At the DFT-r2SCAN level, Ga3CuNi2Y6Lu6Ge6 [Pm] (remark: the magnetic order is undecided) shows a largest atomic moment of 0.10 μB, a magnetisation of 0.03 T and a size of the spin polarisation at Fermi level of 19 %.
According to DFT-r2SCAN, Ru7U4Ge6 [Im-3m] has a largest atomic moment of 1.87 μB, a magnetisation of 0.27 T, a size of the spin polarisation at Fermi level of 60 % and a lead of parallel spins over the best other order of 25 meV per magnetic atom.
When FeCo2Si (Fm-3m) is measured, the ordered moment is 2.6 μB (L2_1 full Heusler, for Fe, 300 K, XMCD at L2) and the saturation magnetisation is 1.508 T (L21). According to DFT-r2SCAN, FeCo2Si [Fm-3m] has a largest atomic moment of 3.10 μB and a magnetisation of 1.59 T.
At the DFT-r2SCAN level, Pd8Np [I4/mmm] (remark: the magnetic order is undecided) shows a largest atomic moment of 2.91 μB, a magnetisation of 0.00 T, a size of the spin polarisation at Fermi level of 0.00 % and a lead of parallel spins over the best other order of -2 meV per magnetic atom.